Computed values

Within sX-LDA, tetragonal Al3CuNi2 in P4/mmm is found to have a DOS near EF (about ±0.2 eV) of 0.213 states/eV per atom.

Within OFR2, monoclinic Al2GaInN3P in Pm is found to have a DOS near EF (about ±0.2 eV) of 0.052 states/eV per atom.

Within rVV10, hexagonal AuIrMg4Sn2 in P-6m2 is found to have a DOS near EF (about ±0.2 eV) of 0.311 states/eV per atom.

The (010) surface of Pd6Ag5Bi in Cmmm (12.5 Å film) was studied in HSE, where its DOS near EF (about ±0.2 eV) equals 0.204 states/eV per atom.

Within r²SCAN, rhombohedral Al2In3P4Sb in R3m is found to have a DOS near EF (about ±0.2 eV) of 0.036 states/eV per atom.

tetragonal GeInS in P4/nmm (at the lattice parameters of YGeS) was studied in GGA-PBEsol, where its DOS near EF (about ±0.2 eV) equals 0.367 states/eV per atom.

In the lab, MnSe2 (cubic, Pa-3) shows an ordered moment of 5 μB (for Mn, 4.2 K). Within rev-vdW-DF2, trigonal MnSe2 in P-3m1 is found to have a DOS near EF (about ±0.2 eV) of 0.614 states/eV per atom, an average Fermi velocity of 2.802 10⁵ m/s, a DOS spin polarization near EF of -28.29 %, a maximum site-projected spin moment of 2.785 Bohr magnetons, a magneto-crystalline anisotropy energy per atom (positive values indicate an easy axis) of 0.332 meV/atom and a uniaxial magnetocrystalline anisotropy constant Ku (positive for easy axis) of 2.671 MJ/m³.

Cd3SnTe4 in Pm-3m (+0.75% shear strain between [110] and [001]) was studied in HSE, where its DOS near EF (about ±0.2 eV) equals 0.149 states/eV per atom.

Within r²SCAN, Ca2Cu2PAs in P-6m2 is found to have a DOS near EF (about ±0.2 eV) of 0.085 states/eV per atom.

beta-BW in Cmcm (uniaxial strain ε = -0.5% along [001]) was studied in HSE, where its DOS near EF (about ±0.2 eV) equals 0.325 states/eV per atom and its average Fermi velocity equals 7.664 10⁵ m/s.

A (010)-oriented film of Ga3Mg2Ni (~8 Å thick, indexed on the ordered crystal's axes, outermost Mg replaced by Cd) was studied in GGA-PBEsol (remark: doubtful), where its DOS near EF (about ±0.2 eV) equals 0.397 states/eV per atom.

Within OFR2, tetragonal O6Pb2RuTa in P4/mmm (+2% biaxial (110) strain at constant perpendicular cell length) is found to have a DOS near EF (about ±0.2 eV) of 0.249 states/eV per atom, a DOS spin polarization near EF of -75.74 % and a maximum site-projected spin moment of 0.761 Bohr magnetons.

Within r²SCAN, a freestanding sheet of NiTe (two monolayers in the same orientation, tellurium above nickel) is found to have a DOS near EF (about ±0.2 eV) of 0.741 states/eV per atom.

Ti3S4Se2 in P3m1 (on the lattice of W3S4Se2) was studied in r²SCAN+D3(BJ), where its DOS near EF (about ±0.2 eV) equals 0.252 states/eV per atom.

As measured, unstrained InMnPd2 (Fm-3m) has an ordered moment of 4.3 μB (powder, for Mn, neutron diffraction). Heusler InMnPd2 (+1.5% biaxial (001) strain at constant perpendicular cell length) was studied in r²SCAN, where its DOS near EF (about ±0.2 eV) equals 0.414 states/eV per atom, its average Fermi velocity equals 8.585 10⁵ m/s, its DOS spin polarization near EF equals -16.77 %, its maximum site-projected spin moment equals 4.357 Bohr magnetons, its total energy per atom referenced to zero strain equals 5.984 meV/atom and its avg. in-plane stress (+ = tension) equals 3.820 GPa.

TaV5 in P-3m1 was studied in OFR2, where its DOS near EF (about ±0.2 eV) equals 1.619 states/eV per atom.

tetragonal AsSiTe2Zr2 in P-4m2 (biaxially strained by +0.75% in the (001) plane) was studied in r²SCAN+D3(BJ), where its DOS near EF (about ±0.2 eV) equals 0.226 states/eV per atom, its total energy per atom referenced to zero strain equals 1.436 meV/atom and its avg. in-plane stress (+ = tension) equals 1.326 GPa.

Within LDA, LiS in Fm-3m is found to have a DOS near EF (about ±0.2 eV) of 0.911 states/eV per atom and an average Fermi velocity of 4.412 10⁵ m/s.

Within HSEsol, trigonal In2Se in P-3m1 (-1.5% biaxial (11-20) strain at constant perpendicular cell length) is found to have a DOS near EF (about ±0.2 eV) of 0.280 states/eV per atom and an average Fermi velocity of 9.338 10⁵ m/s.

Within r²SCAN, tetragonal Ce2MnRuSi2 in P-4m2 is found to have a DOS near EF (about ±0.2 eV) of 1.361 states/eV per atom.

monoclinic BPt4Si in C2/m was studied in GGA-PBEsol, where its DOS near EF (about ±0.2 eV) equals 0.144 states/eV per atom.

rhombohedral MnNi in R-3m was studied in r²SCAN, where its DOS near EF (about ±0.2 eV) equals 1.201 states/eV per atom, its average Fermi velocity equals 2.145 10⁵ m/s, its DOS spin polarization near EF equals -50.22 % and its maximum site-projected spin moment equals 3.419 Bohr magnetons.

TiTa8 in I4/mmm was studied in GGA-PBEsol, where its DOS near EF (about ±0.2 eV) equals 1.474 states/eV per atom, its Voigt–Reuss–Hill shear modulus equals 60.47 GPa, its VRH-averaged elastic modulus E equals 164.4 GPa, its stiffness matrix element C11 equals 261.2 GPa, its stiffness matrix element C12 equals 164.2 GPa and its stiffness matrix element C13 equals 160.1 GPa.

Fe3CoSi4 in R3 was studied in GGA-PBEsol, where its DOS near EF (about ±0.2 eV) equals 0.804 states/eV per atom, its DOS spin polarization near EF equals 13.43 %, its Voigt–Reuss–Hill shear modulus equals 131.6 GPa, its VRH-averaged elastic modulus E equals 330.8 GPa, its stiffness matrix element C11 equals 406.5 GPa and its stiffness matrix element C12 equals 142.1 GPa.

A freestanding sheet of NbSeTe was studied in r²SCAN+rVV10, where its DOS near EF (about ±0.2 eV) equals 0.995 states/eV per atom.

Within LDA, tetragonal GeNiV in I4/mmm (at the lattice parameters of TiVGe) is found to have a DOS near EF (about ±0.2 eV) of 0.958 states/eV per atom.

orthorhombic SSeV3 in Cmcm was studied in r²SCAN (remark: doubtful), where its DOS near EF (about ±0.2 eV) equals 0.634 states/eV per atom.

orthorhombic AgCu5Sn2 in Pmm2 was studied in LDA, where its DOS near EF (about ±0.2 eV) equals 0.251 states/eV per atom.

Within r²SCAN+SOC, tetragonal NNbZr in P4/nmm (at the lattice parameters of NbMoN) is found to have a DOS near EF (about ±0.2 eV) of 0.662 states/eV per atom.

Within AM05, MoNi4 in I4/m (+3% biaxial strain in the (001) plane) is found to have a DOS near EF (about ±0.2 eV) of 0.990 states/eV per atom.

Within HSE, cubic CrPb4 in Im-3m (remark: not the ground state) is found to have a DOS near EF (about ±0.2 eV) of 0.491 states/eV per atom, a DOS spin polarization near EF of 27.81 % and a maximum site-projected spin moment of 3.975 Bohr magnetons.

hexagonal C2PbSeTi4 in P-6m2 was studied in r²SCAN, where its DOS near EF (about ±0.2 eV) equals 0.452 states/eV per atom.